First-principles data

## CsPt$_{4}$Zn$_{2}$ in No. 123
DFT (PBE) results
cell volume per atom: 21.3 Å^3/atom

## Cr$_{2}$F$_{6}$Rb in No. 91
r²SCAN+U results
cell volume per atom: 15.8 Å^3/atom

## cubic Li$_{2}$S
HSE06 hybrid DFT results
cell volume per atom: 15.2 Å^3/atom
measured: volume = 15.62 Å³/atom (diffraction)

## AgMo$_{3}$ in No. 221
DFT (PBEsol) results
cell volume per atom: 15.4 Å^3/atom

## Pb4Te3S in Pm-3m
DFT (PBEsol) results
cell volume per atom: 31.6 Å^3/atom

## BN$_{2}$Na$_{3}$ in No. 71
r2SCAN meta-GGA results
cell volume per atom: 13.5 Å^3/atom
measured: BN2Na3 (P21/c): volume = 13.87 Å³/atom (diffraction)

## ScInN2 in P4/nmm
DFT (PBEsol) results
cell volume per atom: 11.9 Å^3/atom

## TiVO3 in R3c, +2% biaxial strain in the (10-10) plane
r2SCAN meta-GGA results
cell volume per atom: 10.5 Å^3/atom

## O$_{4}$PtTh in No. 18
r²SCAN+rVV10 results
cell volume per atom: 13.6 Å^3/atom

## CsHg in R-3m
r²SCAN+rVV10 results
cell volume per atom: 54.8 Å^3/atom

## LuOCl in P4/nmm
r²SCAN+D4 results
cell volume per atom: 15.9 Å^3/atom

## SnPd₂Pa in Fm3̄m
r2SCAN meta-GGA results
cell volume per atom: 20.0 Å^3/atom

## AlCoO$_{6}$Y$_{2}$ in No. 148
r²SCAN+U results
cell volume per atom: 10.1 Å^3/atom

## AlCu in No. 51
DFT (PBEsol) results
cell volume per atom: 13.0 Å^3/atom
measured: AlCu (C2/m): volume = 14.03 Å³/atom (diffraction)

## Au$_{2}$O$_{3}$ in No. 43
r2SCAN meta-GGA results
cell volume per atom: 13.2 Å^3/atom
measured: volume = 12.95 Å³/atom (diffraction)

## CuLiPd$_{2}$ in No. 123
r2SCAN meta-GGA results
cell volume per atom: 13.1 Å^3/atom